{"compound": "LiPdCuGe", "space_group": "F-43m", "method": "DFT (r2SCAN)", "mass per unit volume [g/cm3]": 7.88, "formation energy ΔEcp relative to the most competing phases [meV/atom]": 44, "cohesive energy [eV per atom]": 3.72, "density of states at the Fermi level [per eV per atom]": 0.31}
{"compound": "CdS", "space_group": "P6₃mc", "method": "DFT (PBEsol)", "V/N [A^3/atom]": 24.8, "experimental value": "CdS (F-43m): volume = 24.81 Å³/atom (diffraction)"}
{"compound": "GeO₂", "space_group": "P3̄1m", "method": "rev-vdW-DF2", "enthalpy of formation [eV per atom]": -1.61, "experimental value": "GeO2 (phase not stated): formation enthalpy = -580 kJ/mol (298 K)"}
{"compound": "RbBaInTe₃", "space_group": "Cmcm", "method": "DFT (PBE)", "net magnetic moment μ [Bohr magnetons per atom]": 0.00}
{"compound": "YFe₆Co₇", "space_group": "R3̄c", "method": "DFT (r2SCAN)", "maximum atomic magnetic moment μ_max [μB]": 2.95, "magnetisation μ0M [T]": 1.84, "absolute DOS spin polarization at EF [%]": 60, "ferromagnetic stabilization energy relative to the lowest competing magnetic order [meV per magnetic atom]": 226}
{"compound": "VOsP", "space_group": "Pnma", "method": "DFT (r2SCAN)", "computed band gap [eV]": 0.00}
{"compound": "Janus SnSSe", "space_group": "P3m1", "system": "isolated sheet, 3-layer", "method": "PBE+D3(BJ)", "energy of cleavage [J/m²]": 0.36}
{"compound": "MoB", "space_group": "Cmcm", "system": "on the lattice of NbB", "method": "DFT (PBEsol)", "lowest zone-centre optic mode frequency (negative when imaginary) [1/cm]": 155.6, "electron-phonon coupling constant λ": 0.776, "electron mean free path at 300 K [nm]": 3.920}
{"compound": "CaMgCu2P2", "space_group": "P-3m1", "method": "DFT (r2SCAN)", "mass per unit volume [g/cm3]": 4.20, "formation energy ΔEcp relative to the most competing phases [meV/atom]": 31, "cohesive energy [eV per atom]": 3.81}
{"compound": "TiSiO4", "space_group": "Cmmm", "method": "DFT (PBE)", "enthalpy of formation [eV per atom]": -2.76}
{"compound": "Rb₂PdPb₆", "space_group": "P6̄2m", "method": "r²SCAN+rVV10", "computed band gap [eV]": 0.00}
{"compound": "WTaCuAl5", "space_group": "P4/mmm", "method": "DFT (r2SCAN)", "enthalpy of formation [eV per atom]": -0.19}
{"compound": "Ti4MoGeB2", "space_group": "I4/mcm", "method": "DFT (r2SCAN)", "mass per unit volume [g/cm3]": 5.91, "formation energy ΔEcp relative to the most competing phases [meV/atom]": -16, "cohesive energy [eV per atom]": 5.81, "density of states at the Fermi level [per eV per atom]": 0.65}
{"compound": "Mg₆Zr₄As₃Se₇", "space_group": "P3̄m1", "method": "r²SCAN+rVV10", "V/N [A^3/atom]": 20.3}
{"compound": "Mo₃Ni", "space_group": "Pm3̄m", "method": "vdW-DF2", "lowest zone-centre optic mode frequency (negative when imaginary) [1/cm]": 157.7}
{"compound": "rock-salt BaS", "method": "PBE0", "computed band gap [eV]": 3.90, "experimental value": "band gap = 4.0 eV"}
{"compound": "Al4P3As", "space_group": "R3m", "method": "DFT (PBE)", "lowest zone-centre optic mode frequency (negative when imaginary) [1/cm]": 71.50}
{"compound": "Yb₂InSn₂", "space_group": "Cmmm", "method": "DFT (r2SCAN)", "net magnetic moment μ [Bohr magnetons per atom]": 0.00}
{"compound": "SnS", "space_group": "Ama2", "method": "r²SCAN, averaged at 300 K", "average hole effective mass [m_e]": 0.14, "experimental value": "SnS (orthorhombic, Pnma): hole mass = 0.95 m_e (density-of-states)"}
{"compound": "NaBrO3", "space_group": "P213", "method": "DFT (r2SCAN)", "enthalpy of formation [eV per atom]": -0.61, "experimental value": "formation enthalpy = -334.1 kJ/mol (298.15 K, National Bureau of Standards evaluation of thermochemical measurements)"}
{"compound": "BaCu₂S₂", "space_group": "I4/mmm", "method": "r²SCAN+rVV10", "mass per unit volume [g/cm3]": 5.81, "formation energy ΔEcp relative to the most competing phases [meV/atom]": 8, "cohesive energy [eV per atom]": 4.46}
{"compound": "Ag3PS4", "space_group": "P63mc", "method": "r²SCAN+D4", "net magnetic moment μ [Bohr magnetons per atom]": 0.00}
{"compound": "BaMg₂Sb₂", "space_group": "P3̄m1", "system": "(0001) plane strained biaxially by -1.6%", "method": "DFT (PBEsol)", "lowest zone-centre optic mode frequency (negative when imaginary) [1/cm]": 71.17, "isotropic average of the lattice thermal conductivity tensor at 300 K [W/m·K]": 6.424, "lattice thermal conductivity perpendicular to the c axis at 300 K [W/m·K]": 6.370, "c-axis lattice thermal conductivity at 300 K [W/m·K]": 6.532, "directionally averaged lattice thermal conductivity at 300 K without isotope scattering [W/m·K]": 6.549}
{"compound": "Be2VO3F3", "space_group": "C2", "method": "DFT (r2SCAN)", "computed minimum direct energy gap [eV]": 3.21}